{"compound": "Zn2AgHf", "space_group": "Fm-3m, cubic", "method": "rSCAN", "volume [Å^3/atom]": 16}
{"compound": "ordered In0.75Al0.25P", "space_group": "Pm, monoclinic", "method": "WC", "volume [Å^3/atom]": 24}
{"compound": "PuNaCl4", "space_group": "P4/mmm, tetragonal", "method": "r2SCAN+rVV10", "volume [Å^3/atom]": 25}
{"compound": "TiTa", "space_group": "P-3m1, trigonal", "system": "2 + 2 superlattice", "method": "vdW-DF3-opt1", "volume [Å^3/atom]": 17}
{"compound": "lime (CaO)", "system": "-1.2% uniaxial strain along [110]", "method": "DFT-r2SCAN", "volume [Å^3/atom]": 14, "expt.": "unstrained CaO (Fm-3m): volume = 13.91 Å³/atom (diffraction)"}
{"compound": "Ga2V3HfN2", "space_group": "P3m1, trigonal", "method": "DFT-r2SCAN", "volume [Å^3/atom]": 13}
{"compound": "Al5ZnRu6", "space_group": "Immm, orthorhombic", "method": "DFT-r2SCAN", "volume [Å^3/atom]": 13}
{"compound": "RbC2N2Br", "space_group": "C2/m, monoclinic", "method": "WC", "volume [Å^3/atom]": 29}